{"formula": "Na₂SrGeS₄", "sg": "R3c", "expt.": "band gap = 3.8 eV (powder, optical absorption edge)", "xc": "B3LYP", "calculated minimum direct band gap [eV]": 3.97}
{"formula": "ordered Sc₀.₂₅Ga₀.₂₅Al₀.₅N", "sg": "P4mm", "case": "at 2 GPa", "xc": "r2SCAN", "frequency of the lowest Γ-point optical mode (negative values denote imaginary frequencies) [1/cm]": 155.9, "mean phonon thermal conductivity κ_ph at a temperature of 300 K [W/m·K]": 8.145, "κ_lat ⊥ c at 300 K [W/m·K]": 8.798, "c-axis lattice thermal conductivity at 300 K [W/m·K]": 6.840, "isotropic average of the lattice thermal conductivity tensor at 300 K in the absence of isotopic disorder [W/m·K]": 8.158}
{"formula": "KAgHgBr₆", "sg": "P1", "xc": "r2SCAN+rVV10", "nearest-neighbour spacing d(Br–Br) [Å]": 2.47, "nearest-neighbour bond length d(Hg–Br) [Å]": 2.48, "nearest-neighbour bond length d(Ag–Br) [Å]": 2.57, "nearest-neighbour bond length d(K–Br) [Å]": 3.24}
{"formula": "Sc₂Rh₄Ir₂C", "sg": "I4/mmm", "xc": "r2SCAN", "plasma frequency [eV]": 5.04, "Fermi velocity v_F (rms) [×10⁵ m/s]": 5.34, "interconnect figure of merit ρλ [×10⁻¹⁶ Ω m²]": 10.6, "smallest principal plasma frequency [eV]": 4.96, "plasma frequency along the direction where it is highest [eV]": 5.19, "ρλ product along the best axis [×10⁻¹⁶ Ω m²]": 10.2}